crystal	space group	case	measured	theory	remark	result
Al1 Co2 Sc1	Pmma	-	-	r²SCAN	-	mean Bader effective charge Q$_{B}$ of Sc 1.49 e; mean Bader effective charge Q$_{B}$ of Co -0.85 e; mean Bader effective charge Q$_{B}$ of Al 0.21 e
Ca1 Ir1 Mg1	Pnma	-	-	r²SCAN	-	N(E$_{F}$) 0.45 per eV per atom
Bi4 S9 Sb2	C2/c	-	-	HSE	-	calculated electronic band gap 1.92 eV
Ca4MgPt	F-43m	-	-	r²SCAN	-	bare intraband plasma frequency ħω_p 2.42 eV; position of the lowest plasmon resonance 9.85 eV; plasmonic figure of merit −ε′/ε″ at 633 nm 1.2; solar energy absorption of an opaque layer 32 %; daylight transmittance of a 10 nm film 50 %; average interband contribution to Im(ε) in the 800–2500 nm range 32
Ca1 Pd1 Sr3	Cm	-	-	r²SCAN	-	density 3.33 g/cc; formation energy ΔE$_{cp}$ relative to the most competing phases 34 meV atom⁻¹; DOS at the Fermi level 0.60 per eV per atom
K5CuO2S	P4/mmm	-	-	HSE	-	calculated electronic band gap 2.75 eV
rutile lead(IV) oxide(100) surface	-	7.5 Å film	-	r²SCAN	-	average distance from each atom to its closest neighbor 2.137 Å; film thickness (nucleus to nucleus) 7.139 Å; minimum interatomic distance 2.125 Å
Ge1 Sc1 Se3	R$\bar{3}$	-	-	HSE	-	calculated E$_{g}$^dir 2.06 eV
Al8 Fe4 Ho1(101) surface	I4/mmm	Al-terminated, with Al and Fe$_{2}$Al$_{2}$ beneath	-	r²SCAN	-	WF 4.22 eV
a-Si$_{0.3}$N$_{0.14}$O$_{0.1}$H$_{0.46}$ (1.978 g/cc)	-	-	-	r2SCAN+rVV10	a learned potential made the glass	minimum thermal conductivity κ$_{min}$ at 300 K from the Cahill model 1.1 W/m-K; high-temperature k$_{min}$ from the Cahill model 1.3 W/m-K; longitudinal sound velocity 5.57 km s⁻¹; transverse sound velocity v$_{t}$ 2.95 km s⁻¹
2D heterostructure ZrS$_{3}$/GaSe	-	-	-	r2SCAN+rVV10	-	interlayer adhesion energy 14.22 meV Å⁻²; interlayer distance d 3.495 Å; interlayer dipole step -0.003 eV
Ni4SiB	Pnma	-	-	r²SCAN	-	main component V$_{zz}$ of the EFG tensor at Si 4.11 ×10²¹ V/m²; (V$_{xx}$ − V$_{yy}$)/V$_{zz}$ at the Si site 0.71; main component V$_{zz}$ of the EFG tensor at B 0.20 ×10²¹ V/m²; (V$_{xx}$ − V$_{yy}$)/V$_{zz}$ at the B site 0.85; absolute value of eQV_zz/h at the boron nucleus 0.197 MHz; highest-frequency B NQR line 0.110 MHz
CO2	R-3c	at 2 GPa	CO2 (alpha-CO2 (cubic), Pa-3): highest zone-centre phonon 2344 cm⁻¹ (film, 65 K, infrared transmission spectroscopy)	HSE06+D3	without LO-TO splitting	highest phonon wavenumber at q = 0 (without LO–TO splitting) 2483 cm⁻¹
Na1 O4 Rh1 Zr1	Imma	nitrogen-on-oxygen substitution, site 8h at 0 0.05 0.25	-	r2SCAN with HSE06 band edges	-	transition level ε(0/+) measured from the VBM 0.84 eV; donor ionization energy (0/+) 2.24 eV; acceptor ionization energy (-/0) 1.80 eV; transition level ε(-/0) measured down from the CBM 1.28 eV
Al4(P2S6)3	C2	P vacancy, site 4c at 0.19 0.19 0.17	-	r2SCAN+rVV10 with HSE06 band edges	further charges may be stable	luminescence band width at 300 K for capture of a hole by the defect with charge 0 0.52 eV
As1 Ca4 Mg2 Sb3	Cm	-	-	PET-MAD-S 1.6 (machine-learned potential)	-	VRH shear modulus G 25.00 GPa; Young's modulus (Voigt–Reuss–Hill average) 61.63 GPa; Voigt-Reuss-Hill Poisson ratio ν$_{VRH}$ 0.233; polycrystalline longitudinal sound velocity 4.397 km s⁻¹; speed of sound (shear waves, polycrystal) 2.595 km s⁻¹; θ$_{D}$^el 278.5 K